DFT results

* NaCo2S2 in P-3m1, double counting: fixed, kelvin: 600: PBEsol+DMFT at 600 K with a fixed double counting magnetic-ion character at the poorer band edge in DMFT, set to 0 if gapless or if a wide band determines the gap 0.0 %, electronic heat capacity coefficient by DMFT 29.0 mJ/(mol K²)
* chalcopyrite cadmium silicon diarsenide (CdSiAs2): DFT-PBEsol lowest zone-center optical phonon frequency (negative if imaginary) 44.70 cm-1, mean linear expansion coefficient α at room temperature 4.730 ×10⁻⁶ K⁻¹, mean Gruneisen parameter ⟨γ⟩ (300 K) 0.598, isobaric heat capacity at room temperature 91.28 J/(mol K), S(298.15 K) 135.68 J/(mol K) [observed: standard entropy 150.8 J/(mol K)]
* CaMgIn6 in Fm-3m: PBEsol, harmonic, at constant volume constant-volume heat capacity at 298 K (PBEsol, harmonic approximation) 195.2 J/(mol K)
* rock salt NaCl: DFT-PBE mean linear expansion coefficient α at room temperature 41.85 ×10⁻⁶ K⁻¹, mean Gruneisen parameter ⟨γ⟩ (300 K) 1.726, isobaric heat capacity at room temperature 51.16 J/(mol K), S(298.15 K) 74.32 J/(mol K) [observed: linear thermal expansion coefficient 41 10⁻⁶/K, Grüneisen parameter 1.57 (283 K), heat capacity 50.5 J/(mol K) (298 K), standard entropy 72.13 J/(mol K) (halite, 298 K)]
* scheelite-type barium tungsten oxide (BaWO4) in I41/a: PET-OMAD-S (machine-learned potential) mean linear expansion coefficient α at room temperature 12.24 ×10⁻⁶ K⁻¹, mean Gruneisen parameter ⟨γ⟩ (300 K) 1.115, isobaric heat capacity at room temperature 118.68 J/(mol K), S(298.15 K) 158.10 J/(mol K) [observed: linear thermal expansion coefficient 4.8 10⁻⁶/K (single crystal, in the basal plane, 298.15 to 573.15 K), heat capacity 133.8 J/(mol K) (298 K), standard entropy 154.1 J/(mol K) (298 K)]
* delafossite platinum cobalt oxide (CoPtO2), element: Pt: PBEsol, harmonic, at constant volume constant-volume heat capacity at 298 K (PBEsol, harmonic approximation) 70.0 J/(mol K)
* TbRhBi in P63mc: r2SCAN, quasi-harmonic to first order, at constant pressure, with the electrons' part, if any r2SCAN isobaric heat capacity at room temperature 76.5 J/(mol K)
* Cr3Ti2CN4 in R-3m: PET-OMat, quasi-harmonic to first order, at constant pressure (on a structure that the potential relaxed and DFT didn't) heat capacity at constant pressure at 300 K by a learned potential 193 J/(mol K)